First-principles data

FeF3 (space group Fd-3m) by DFT (r2SCAN) -> volume per atom 17.3 Å3/atom; vs measured: volume = 17.20 Å³/atom (diffraction)
Ba3Co2H12 (space group P-3m1) by DFT (PBE) -> volume per atom 12.6 Å3/atom
BeGeSc2Si (space group Cmmm) by DFT (r2SCAN) -> volume per atom 16.6 Å3/atom
In2Li2Mg (space group R-3m) by DFT (r2SCAN) -> volume per atom 19.8 Å3/atom
AuCl2 (space group C2/c), no spin by r2SCAN+D4 -> volume per atom 27.5 Å3/atom; vs measured: AuCl2 (P-1): volume = 25.38 Å³/atom (diffraction)
rock-salt PbTe by GFN1-xTB (tight binding) -> volume per atom 30.1 Å3/atom; vs measured: volume = 29.18 Å³/atom (diffraction)
Ta3B8 (space group C2/m) by DFT (r2SCAN) -> volume per atom 9.6 Å3/atom
Al2GeI2 (space group I-4m2) by r2SCAN+rVV10 -> volume per atom 31.6 Å3/atom
La4C2Cl5 (space group Immm) by r2SCAN+rVV10 -> volume per atom 24.5 Å3/atom
TlCl (space group Fm-3m) by DFT (r2SCAN) -> volume per atom 33.3 Å3/atom; vs measured: TlCl (Pm-3m): volume = 29.68 Å³/atom (diffraction)
B6Li4O12Ti11 (space group P2_1/m) by DFT (r2SCAN) -> volume per atom 8.9 Å3/atom
KNaS2Se (space group Cmc2_1) by r2SCAN+rVV10 -> volume per atom 24.4 Å3/atom
Mn2MoGe (space group I4/mmm) by DFT (r2SCAN) -> volume per atom 14.2 Å3/atom
CdO2Sr (space group I4_1/amd) by hybrid DFT (HSE06) -> volume per atom 15.0 Å3/atom
LiS2Sc (space group R-3m), at 4 GPa by optB88-vdW -> volume per atom 16.9 Å3/atom
AsNb (space group I4_1md) by vdW-DF3-opt2 -> volume per atom 17.5 Å3/atom; vs measured: volume = 17.39 Å³/atom (diffraction)
CsRbPb2F6 (space group R3) by DFT (r2SCAN) -> volume per atom 21.4 Å3/atom
Eu2IrH6Cl (space group R-3m) by DFT (PBE) -> volume per atom 14.3 Å3/atom
Bi2Pd3Te2 (space group P-3m1) by DFT (r2SCAN) -> volume per atom 23.9 Å3/atom
AgO2Sr (space group P4/mmm) by r2SCAN+rVV10 -> volume per atom 14.6 Å3/atom
rock-salt NTi (space group Fm-3m), +2.4% uniaxial strain along [001] by DFT (r2SCAN) -> volume per atom 9.6 Å3/atom; vs measured: unstrained NTi (Fm-3m): volume = 9.51 Å³/atom (diffraction)
ordered MoS1.75Se0.25 (space group Pm) by GFN1-xTB (tight binding) (remark: doubtful: it relaxed to a cell whose proportions differ from the given one's by over 8%) -> volume per atom 18.2 Å3/atom
Bi2ZnTiO6 (space group I4mm) by r2SCAN+rVV10 -> volume per atom 13.1 Å3/atom
CuInS2 (space group P3m1) by r2SCAN+rVV10 -> volume per atom 19.1 Å3/atom; vs measured: CuInS2 (I-42d): volume = 21.22 Å³/atom (diffraction)
NaO10SiSrTi2V (space group C2) by DFT (r2SCAN) -> volume per atom 12.3 Å3/atom
PdTe (space group R-3m) by r2SCAN+rVV10 -> volume per atom 23.7 Å3/atom; vs measured: PdTe (P63/mmc): volume = 21.17 Å³/atom (diffraction)
TaW2Nb (space group Pmmm) by DFT (PBE) -> volume per atom 17.0 Å3/atom
La2Y2Yb (space group R-3m) by DFT (r2SCAN) -> volume per atom 36.0 Å3/atom
Be (space group P6_3/mmc), at 2.5 GPa by MACE-MPA-0 (machine-learned potential) -> volume per atom 7.7 Å3/atom; vs measured: Be (P63/mmc) at ambient pressure: volume = 8.11 Å³/atom (diffraction)
PdV2 (space group Fmmm) by DFT (r2SCAN) -> volume per atom 13.7 Å3/atom
Rh4Zr3 (space group R-3) by DFT (r2SCAN) -> volume per atom 17.0 Å3/atom
tetragonal Pt2Si, at 8 GPa by DFT (PBEsol) -> volume per atom 14.8 Å3/atom; vs measured: Pt2Si (I4/mmm) at ambient pressure: volume = 15.49 Å³/atom (diffraction)